DFT results

Crystal & Space group & System & Theory & Remark & Result & experiment \\
\hline
Mn4Zn5 & I4/mmm & - & DFT (r2SCAN) & - & ratio of absorption cross-section to particle volume for a small sphere suspended in water at wavelengths of 400 to 700 nm 13 μm²/μm³; ratio of absorption cross-section to particle volume for a small sphere suspended in water at wavelengths of 700 to 1350 nm 5.1 μm²/μm³ & - \\
SrLaO4 & Cm & - & DFT (r2SCAN) & - & phonon free energy at 50 K 50 meV/atom; phonon free energy at 100 K 48 meV/atom; phonon free energy at 200 K 33 meV/atom; phonon free energy at 298 K 10 meV/atom; phonon free energy at 600 K -102 meV/atom; phonon free energy at 1000 K -308 meV/atom & - \\
Cd4SSe3 & Cm & - & evGW0@r2SCAN & - & computed band-gap energy 1.8 eV & - \\
U-Pt compound U3Pt4 & R-3 & - & DFT (r2SCAN) & - & cell volume per atom 21 Å3/atom & - \\
PrAsO3 & P21/c & - & hybrid DFT (HSE06) & 4f levels left out & computed band-gap energy 4.9 eV & - \\
rock-salt ZrN & Fm-3m & - & optB86b-vdW & - & cell volume per atom 12 Å3/atom & volume = 11.99 Å³/atom (diffraction) \\
Ta2Ge & I4/mcm & (101) surface, 10.0 Å film & PET-OMat-S (machine-learned potential) & - & specific surface energy 2.0 J/m2 & - \\
strontium calcium sulfide SrCa4S5 & C2/m & - & DFT-PBEsol & - & computed band-gap energy 2.2 eV & - \\
magnesium cobalt oxide Mg2CoO4 & Fd-3m & - & r2SCAN+U shifted to the HSE06 gap & - & long-wavelength refractive index 2.21; electronic dielectric constant 4.90; refractive index at 589 nm 2.45; direct absorption edge (α = 1 μm⁻¹) 2.75 eV; computed absorption onset relative to the band gap 0.17 eV; direct absorption edge (α = 10 μm⁻¹) 2.87 eV & - \\
La-Mg-Al compound La3Mg7Al4 & C2/m & - & DFT (r2SCAN) & - & reflectance at 450 nm 61 %; reflectance at 550 nm 60 %; reflectance at 633 nm 60 %; reflectance at 650 nm 61 % & - \\
AgCuZn4 & P4/mmm & - & hybrid DFT (HSE06) & without LO-TO splitting & highest optical phonon frequency at Γ 202 cm⁻¹ & - \\
tetragonal Ti3Ge(110) on a fcc Au(111) substrate & - & - & r2SCAN+rVV10 & - & work of interfacial separation 3.06 J/m2; minimum atom–atom distance between film and substrate 2.72 Å; Φ(film) − Φ(substrate) -1.53 eV & - \\